## Ni1 Pd2 Sc3 (space group P4/mmm), -2% axial strain in the [110] direction
PBEsol results
lowest optical phonon at the zone centre (negative if imaginary): 75.80 cm⁻¹

## Ga1 In1 N2 (space group R-3m), at 3 gigapascals
vdW-DF-C09 results
calculated smallest direct gap: 0.488 eV
experiment: In0.5Ga0.5N (alloy, wurtzite, P63mc): band gap = 1.75 eV (film, 295 K, optical absorption)

## O24 P6 V4 Zn1 (space group P-1)
r2SCAN+U results
electron mass (along a): 1.8 m_e

## Mg1 Nb2 S4 (space group Pnnm)
r2SCAN shifted to the HSE06 gap results
calculated onset above band gap: 0.89 eV
onset of direct absorption at 10 per μm: 1.96 eV
efficiency of an ideal solar cell 0.5 μm thick by direct absorption: 11.2 %

## Cu1 In4 Rh5 (space group P4/mmm)
r²SCAN results
volume: 15.7 Å³/atom

## LiTl2SbSe4 (space group I-4)
HSE06 results
calculated least direct gap: 1.97 eV
calculated band gap with spin-orbit coupling: 1.77 eV
calculated least direct gap with spin-orbit coupling: 1.87 eV

## Sr2PtZn3Ge4 (space group P-4m2)
r²SCAN results
density: 7.09 g/cm³

## Zr2Ti2Cr3N7 (space group R3m), C substituting for N (site 1 of 7), 4.76% C
PBEsol+DMFT results
largest lasting moment of a d shell in the paramagnet: 2.622 μB
largest instantaneous moment of a d shell: 2.914 μB